Calculated properties

When Co2Cu5(100) surface (space group C2/m) (4.1 Å film) is calculated with PBEsol, the magnetic moment is 0.5 μB/atom.
We ran r2SCAN on Ti3Pt4Bi2Sb2(101) surface (space group I-42m) (half a layer of Bi termination above Pt) and found that its filled surface states above valence top is 0.17 eV, its empty surface states below conduction bottom is 0.31 eV and its tensile surface stress averaged over directions is 1.4 N/m.
We ran r²SCAN+rVV10 on NaLiTcBr6 (space group P-31c) and found that its energy above hull is 15 meV/atom, its cohesive energy is 3.13 eV/atom and its density is 4.17 g/cm³.
We ran r²SCAN+U on Fr3CeF6 (space group C2/m) and found that its nearest neighbours (Ce–F) is 2.31 Å and its nearest neighbours (Fr–F) is 2.98 Å.
When La4As3 (space group R-3m) is calculated with r²SCAN+rVV10, the volume is 32 Å³/atom.
We ran r2SCAN on Zr2Nb4C3Sb3 (space group C2/c) and found that its states at the Fermi level per eV per atom of its element (Zr 4d) is 0.35, its states at the Fermi level per eV per atom of its element (Nb 4d) is 0.53, its states at the Fermi level per eV per atom of its element (C 2p) is 0.089, its states at the Fermi level per eV per atom of its element (Sb 5s) is 0.018 and its states at the Fermi level per eV per atom of its element (Sb 5p) is 0.25.
We ran r2SCAN on amorphous Fe0.54Co0.34Zr0.12 (remark: a learned potential made the glass; some cells are partly ordered) and found that its harmonic heat capacity (500 K) is 0.397 J/(g K) and its harmonic heat capacity (600 K) is 0.400 J/(g K).
We ran r2SCAN on BaRhCuSb2 (space group P4/nmm) and found that its plasma frequency is 3.86 eV, its rms Fermi velocity is 4.73 ×10⁵ m/s, its resistivity times mean free path is 17.3 ×10⁻¹⁶ Ω m², its lowest plasma frequency is 1.40 eV, its highest plasma frequency is 4.62 eV and its resistivity times mean free path along best axis is 12.3 ×10⁻¹⁶ Ω m².
We ran PBEsol on ordered Sr0.25Ca0.75Cu (space group P3m1) and found that its density of states within about 0.2 eV of the Fermi level is 0.543 states/eV per atom, its shear modulus (Hill average) is 13.32 GPa, its Young's modulus (Hill average) is 34.82 GPa, its elastic constant C11 is 67.67 GPa, its elastic constant C12 is 32.90 GPa and its elastic constant C13 is 15.06 GPa.
When a pair made of magnesium on the hafnium site and scandium on the hafnium site in HfO2 (space group Pca21) is calculated with r2SCAN (remark: the host may rearrange around Mg_Hf–Sc_Hf(+1)), the transition level above valence band (+1/0) is -0.16 eV.
When the (010) surface of MnB (space group Cmcm) is calculated with r2SCAN, the work function is 3.7 eV.
We ran r2SCAN on Sc4Ni2RuIn (space group R-3m) and found that its volume is 18 Å³/atom.
Measurements on FePd3 (Pm-3m) find a saturation moment per atom of 1.147 μB (experimental moment per unit cell). We ran r²SCAN+D4 on L12 FePd3 (space group Pm-3m) and found that its magnetic moment is 1.1 μB/atom.
When Ga2SnTe(001) surface (space group I-42d) (half a layer of Ga termination above SnTe) is calculated with r²SCAN+rVV10, the outer atoms move out from slab middle (Ga) is -1.37 Å.
We ran r²SCAN+U on NiSb(PO4)2 (space group P21/m) and found that its nearest neighbours (P–O) is 1.49 Å, its nearest neighbours (Ni–O) is 1.96 Å and its nearest neighbours (Sb–O) is 2.04 Å.
When Nb5GaGe2 (space group I4/mcm) is calculated with r2SCAN, the reflectance (450 nm) is 50 %, the reflectance (550 nm) is 51 %, the reflectance (633 nm) is 52 % and the reflectance (650 nm) is 52 %.